DFT results

GGA-PBEsol predicts that rock-salt CdS in Fm-3m has a longitudinal speed of sound in a polycrystal of 4.698 km/s, a transverse speed of sound in a polycrystal of 2.494 km/s and an elastic Debye temperature of 307.5 K. Experimentally, CdS (P63mc) has a longitudinal speed of sound of 4.5 km/s (single crystal, 300 K, piezoelectrically active mode), a transverse speed of sound of 1.76 km/s and a Debye temperature of 215 K (from elastic constants, low-temperature limit, T = 0). PET-OMAD-S (machine-learned potential) predicts that zinc-blende ZnS in F-43m (at 5 GPa) has a longitudinal speed of sound in a polycrystal of 5.624 km/s, a transverse speed of sound in a polycrystal of 2.689 km/s and an elastic Debye temperature of 342.7 K. When ZnS (F-43m) at ambient pressure is measured, the longitudinal speed of sound is 5.4 km/s (from the elastic moduli and density) and the transverse speed of sound is 2.78 km/s (from the shear modulus and density). When ZnS (zinc blende, F-43m) at ambient pressure is measured, the Debye temperature is 350 K (from elastic constants). LDA gives rock salt lithium bromide a longitudinal speed of sound in a polycrystal of 4.039 km/s, a transverse speed of sound in a polycrystal of 2.390 km/s and an elastic Debye temperature of 297.0 K. When LiBr (Fm-3m) is measured, the longitudinal speed of sound is 3.624 km/s (rock salt, 295 K, Hill average of single-crystal elastic constants, ultrasonic pulse), the transverse speed of sound is 2.059 km/s (rock salt, 300 K, Hill average of single-crystal elastic constants, ultrasonic pulse) and the Debye temperature is 340 K. PET-OMAD-S (machine-learned potential) predicts that CABB double perovskite has a longitudinal speed of sound in a polycrystal of 2.734 km/s, a transverse speed of sound in a polycrystal of 1.357 km/s and an elastic Debye temperature of 138.6 K. GGA-PBEsol gives CuAu-ordered In0.5Ga0.5P (under biaxial strain of -1% in the (001) plane) a longitudinal speed of sound in a polycrystal of 5.372 km/s, a transverse speed of sound in a polycrystal of 2.972 km/s and an elastic Debye temperature of 349.5 K. GGA-PBEsol gives ZnSiN2 in R-3m (+2% biaxial strain in the (11-20) plane) a longitudinal speed of sound in a polycrystal of 7.807 km/s, a transverse speed of sound in a polycrystal of 4.160 km/s and an elastic Debye temperature of 670.1 K. GGA-PBEsol predicts that zinc blende aluminum arsenide (+1.5% [111] uniaxial strain) has a longitudinal speed of sound in a polycrystal of 5.776 km/s, a transverse speed of sound in a polycrystal of 3.283 km/s and an elastic Debye temperature of 381.5 K. In experiments on unstrained AlAs (F-43m), the longitudinal speed of sound is 5.7 km/s (approximate, derived from GaAs/AlAs superlattice line frequencies with elastic model, along growth axis, Raman folded acoustic phonons). In experiments on unstrained AlAs (cubic, F-43m), the Debye temperature is 417 K (300 K). PET-MAD-S 1.6 (machine-learned potential) predicts that In3Ga3Sb5As in Cm has a longitudinal speed of sound in a polycrystal of 3.782 km/s, a transverse speed of sound in a polycrystal of 2.111 km/s and an elastic Debye temperature of 223.2 K. GGA-PBEsol predicts that BeAl2Rh3 in P-3m1 has a longitudinal speed of sound in a polycrystal of 6.702 km/s, a transverse speed of sound in a polycrystal of 3.779 km/s and an elastic Debye temperature of 542.3 K. GGA-PBEsol gives ordered Ga0.5Al0.5N in R-3m (under biaxial strain of +1% in the (11-20) plane) a longitudinal speed of sound in a polycrystal of 8.890 km/s, a transverse speed of sound in a polycrystal of 5.394 km/s and an elastic Debye temperature of 852.9 K. GGA-PBEsol gives ordered Sr0.75Ca0.25S in Pm-3m a longitudinal speed of sound in a polycrystal of 5.443 km/s, a transverse speed of sound in a polycrystal of 3.215 km/s and an elastic Debye temperature of 359.4 K. rigid-ion Morse (force field) predicts that ZnAl2O4 spinel in Fd-3m has a longitudinal speed of sound in a polycrystal of 8.585 km/s, a transverse speed of sound in a polycrystal of 4.325 km/s and an elastic Debye temperature of 686.1 K.